RuIn3 [P42/mnm] was studied in r2SCAN meta-GGA, where its constant-volume heat capacity at 50 K equals 40.8 J/(mol K), its constant-volume heat capacity at 100 K equals 73.2 J/(mol K), its constant-volume heat capacity at 200 K equals 91.6 J/(mol K), its constant-volume heat capacity at 298 K equals 96.0 J/(mol K), its constant-volume heat capacity at 600 K equals 98.8 J/(mol K) and its constant-volume heat capacity at 1000 K equals 99.6 J/(mol K). Experimentally, it has a heat capacity of 100 J/(mol K) (single crystal, 300 K, specific heat).